Simulation summary

When MoP (molybdenum monophosphide) (space group P$\bar{6}$m2) (-3% biaxial strain in the (0001) plane) is calculated with PET-MAD-S 1.6 (machine-learned potential), the atomic volume is 14 Å³ per atom. Experimentally, unstrained MoP (P-6m2) has a volume of 14.35 Å³/atom (diffraction). We ran r²SCAN+rVV10 on CoTe2 (space group C2/m) and found that its atomic volume is 22 Å³ per atom. In the lab, CoTe2 (Pnnm) shows a volume of 21.60 Å³/atom (diffraction). We ran r²SCAN+U on Fe$_2$Rh$_2$O$_5$F$_3$ (space group Amm2) and found that its atomic volume is 11 Å³ per atom. When BaSiN2 (space group Cmce) is calculated with r2SCAN, the atomic volume is 15 Å³ per atom. In experiments on it, the volume is 15.09 Å³/atom (150 K, diffraction). We ran PBEsol on Heusler TiAu$_2$In and found that its atomic volume is 18 Å³ per atom. In experiments on it, the volume is 17.38 Å³/atom (diffraction). When Mn$_3$RuOs (space group Imm2) is calculated with r2SCAN, the atomic volume is 13 Å³ per atom. We ran r2SCAN on BaTa$_2$S$_4$ (space group Pmc2$_1$) and found that its atomic volume is 22 Å³ per atom. When fluorite-type CoSi2 (space group Fm-3m) (-2% uniaxial strain along [001]) is calculated with PBEsol, the atomic volume is 12 Å³ per atom. Experiment gives unstrained CoSi2 (Fm-3m) a volume of 12.87 Å³/atom (diffraction). When RbScS2 (space group R-3m) is calculated with optB88-vdW, the atomic volume is 24 Å³ per atom. As measured, it has a volume of 23.98 Å³/atom (293 K, diffraction). When BaAu$_2$SnSe$_4$ (space group I222) is calculated with PBE, the atomic volume is 31 Å³ per atom. We ran r2SCAN on HgAl$_2$O$_4$ (space group P2$_1$2$_1$2$_1$) and found that its atomic volume is 13 Å³ per atom. When Mn$_3$Fe$_2$Ta$_2$O$_{12}$ (space group P1) is calculated with r2SCAN, the atomic volume is 11 Å³ per atom.